With r2SCAN, we obtain for orthorhombic CaTi₂SnO₆ (space group Amm2, #38) (remark: signs depend on the cell's orientation) a Pockels coefficient r51 of -11.0 pm/V, a Pockels coefficient r42 of -10.6 pm/V, a Pockels coefficient r13 of -6.28 pm/V, a Pockels coefficient r23 of -5.79 pm/V and a Pockels coefficient r33 of -2.44 pm/V.
In the lab, AlPO4 (P3221) shows an electronic permittivity of 2.35 (along c, optical value quoted from Weber's handbook). In the lab, AlPO4 (berlinite, hexagonal, P3121) shows a refractive index of 1.529 (at 589 nm). With r2SCAN, we obtain for tetragonal AlPO₄ (space group I4̄, #82) an optical dielectric constant of 2.09, a vibrational part of the static dielectric constant of 1.57, a refractive index of 1.45, a birefringence of 0.003, a sub-gap reflectivity R of 0.033 and a high-frequency polarizability α∞ of 5.88 Å³ per formula unit.
Calculations on monoclinic ordered Cs₁.₅Rb₀.₅AgAs (space group Pm, #6) with r2SCAN+rVV10 yield a CBM effective mass of 0.42 m_0.
With r2SCAN, we obtain for ScRhAl (space group P-62m) a volume per atom of 17 Å^3/atom.
Calculations on monoclinic double perovskite Sr₂HoNbO₆ (at 300 K) with r2SCAN yield a cubic anharmonic force as a percentage of the harmonic force at classical thermal displacements of 15, a four-phonon percentage of the total scattering rate of heat-carrying phonons of 12 and a tunnelling contribution as a percentage of thermal conductivity of 17.
With r2SCAN shifted to the HSE06 gap, we obtain for monoclinic NaNdSiS₄ (space group P2₁/m, #11) a refractive index approximately perpendicular to (001) at a wavelength of 589 nm of 2.27, a real part of the refractive index for E ∥ b at 589 nm of 2.29 and a refractive index for 589 nm light polarised at an angle of 9° to the a-axis of 2.34.
Calculations on tetragonal Ca₃AsBrCl₂ (space group P4/mmm, #123) (on the lattice of Ca3PBrCl2) with BLYP yield a compression modulus of 39 GPa.
With r2SCAN, we obtain for the (111) surface of RuAl6 (space group Cmcm) (ending in Al over Al and 2 Al) an outward relaxation of surface Al atoms relative to the slab center of -0.16 Å.
Calculations on Cmcm Nb2B3(010) on P63mc CdS(10-10) with r2SCAN+rVV10 (remark: this method failed a lab check: work of separation) yield a work of interfacial separation of 1.76 J/m².
With r2SCAN+U, we obtain for Na5FeO4 (space group Pbca) a magnetic moment of 0.0 μ_B/atom.
Calculations on BaTiTe3 (space group C2221) with r2SCAN+rVV10 yield a formation enthalpy of -1.3 eV per atom.
With r2SCAN, we obtain for cubic PdIn (space group P2₁3, #198) a volume per atom of 18 Å^3/atom.
Calculations on orthorhombic CrAs₂ (space group Pnnm, #58) with N12-SX (remark: not the ground state) yield a magnetic moment of 0.7 μ_B/atom.
Calculations on monoclinic Sc₄Mg₅Ni₂ (space group P2/m, #10) with r2SCAN yield an EFG Vzz (Ni) of 5.57 ×10²¹ V/m², an EFG asymmetry (Ni) of 0.03, a magnitude of the Ni quadrupole coupling constant of 21.8 MHz and a highest NQR transition frequency for Ni of 10.9 MHz.
With WC, we obtain for IrGe2 (space group Fm-3m) a DOS within ~0.2 eV of EF of 0.404 states/eV per atom.
With r2SCAN+rVV10, we obtain for Ba6P3O (space group Cmc21) a mean net atomic charge of Ba from Bader analysis of 1.25 e, a mean net atomic charge of P from Bader analysis of -1.97 e and a mean net atomic charge of O from Bader analysis of -1.47 e.
With r2SCAN+rVV10, we obtain for triclinic C₆H₁₈Cl₂N₂O₂ (space group P1̄, #2) an elastic constant C24 of 2.3 GPa, an elastic constant C25 of 0.7 GPa, an elastic constant C26 of 2.1 GPa, an elastic constant C34 of 7.1 GPa, an elastic constant C35 of -2.6 GPa and an elastic constant C36 of -3.1 GPa.
With r2SCAN with spin–orbit coupling, we obtain for SrCo4Zn8 (space group I4/mmm) a μ₀M_spin of 0.33 T.
Calculations on Cu_Ag in orthorhombic Au₅Ag (space group Cmmm, #65) (1 in 6) with MACE-MPA-0 (machine-learned potential) yield a substitution energy of 0.2 eV.
Calculations on Oᵢ in monoclinic LaBiO₄ (space group C2/c, #15) with HSE06 yield a trap level Et − Ev (0/-) of 2.38 eV and a trap depth Ec − Et (0/-) of 0.07 eV.
With r2SCAN, we obtain for orthorhombic ZrNb₂C₃ (space group Immm, #71) a mean net atomic charge of Zr from Bader analysis of 1.98 e, a mean net atomic charge of Nb from Bader analysis of 1.85 e and a mean net atomic charge of C from Bader analysis of -1.89 e.
Calculations on monoclinic C₈H₉NS (space group P2₁/c, #14) with r2SCAN+rVV10 yield an elastic constant C44 of 7.4 GPa, an elastic constant C55 of 8.6 GPa, an elastic constant C66 of 5.2 GPa, an elastic constant C15 of 3.4 GPa, an elastic constant C25 of -1.7 GPa and an elastic constant C35 of 1.8 GPa.
Calculations on monoclinic CsKSr₂STe₂ (space group Cm, #8) with PET-MAD-S 1.6 (machine-learned potential) yield a GH of 6.86 GPa, a VRH Young's modulus of 18.52 GPa, a frequency of the highest optical mode at Γ in the computed cell of 261.5 cm-1, a Poisson's ratio (Voigt–Reuss–Hill average) of 0.350, a polycrystalline longitudinal sound velocity of 2.809 km s⁻¹ and an isotropic aggregate VS of 1.350 km s⁻¹.
Calculations on triclinic YAgTa₂Te₆ (space group P1̄, #2) with r2SCAN+rVV10 yield a formation enthalpy of -0.6 eV per atom.
Calculations on ZrNiCu (space group Cmcm) with r2SCAN yield a plasma frequency of 4.59 eV, a root-mean-square Fermi velocity of 4.78 ×10⁵ m/s, a ρλ of 12.0 ×10⁻¹⁶ Ω m², a lowest plasma frequency ωp of 3.86 eV, a maximum Drude plasma frequency of 5.14 eV and a product of bulk resistivity and mean free path (ρ0λ) along the optimal axis of 10.2 ×10⁻¹⁶ Ω m².
With r2SCAN+rVV10, we obtain for monoclinic Ba₁₄Cu₂In₄N₇ (space group P2/m, #10) a plasma frequency of 0.38 eV, a root-mean-square Fermi velocity of 1.03 ×10⁵ m/s, a ρλ of 386 ×10⁻¹⁶ Ω m², a lowest plasma frequency ωp of 0.21 eV, a maximum Drude plasma frequency of 0.54 eV and a product of bulk resistivity and mean free path (ρ0λ) along the optimal axis of 205 ×10⁻¹⁶ Ω m².
Calculations on a (101̄0) slab of hexagonal V₂ZnN (space group P6₃/mmc, #194) (12.4 Å film) with r2SCAN yield a DOS within ~0.2 eV of EF of 0.590 states/eV per atom.
With r2SCAN+D3(BJ), we obtain for Sb substituting for S (site 3 of 3) in Ca6S5 (space group C2/m) (1 in 15) a total magnetization of the cell of 1 μB and a highest spin moment of any atom of 0.030 μB.
With r2SCAN, we obtain for La5RuIn (space group P4/mmm) an EFG Vzz (Ru) of -2.51 ×10²¹ V/m², an EFG asymmetry (Ru) of 0.00, a magnitude of the Ru quadrupole coupling constant of 27.9 MHz, a highest NQR transition frequency for Ru of 8.36 MHz, an EFG Vzz (In) of -2.34 ×10²¹ V/m² and an EFG asymmetry (In) of 0.00.
Calculations on Nb2Fe (space group I4/mmm) (double counting: fixed, bands: pbesol, kelvin: 600) with PBEsol+DMFT at 600 K with a fixed double counting, paramagnetic yield an energy gap from paramagnetic DMFT of 0.0 eV, a mass enhancement m*/m from DFT+DMFT of 1.89, a coefficient of the T-linear electronic heat capacity per formula unit in DMFT of 15.4 mJ/(mol K²), a maximum persistent local moment μ_loc (one Cartesian component, paramagnetic DMFT) of 0.83 μB and a maximum DMFT instantaneous local moment √⟨m_z²⟩ of 1.93 μB.
Calculations on monolayer PtTe₂ stacked on monolayer HgI₂ with r2SCAN+rVV10 with HSE06 band edges (remark: this method failed a lab check: barrier for holes) yield a valence band offset Ev(bottom layer) − Ev(top layer) of -1.80 eV.
Calculations on pyrochlore Y₂Hf₂O₇ (space group Fd3̄m, #227) with r2SCAN yield a static dielectric constant of 36.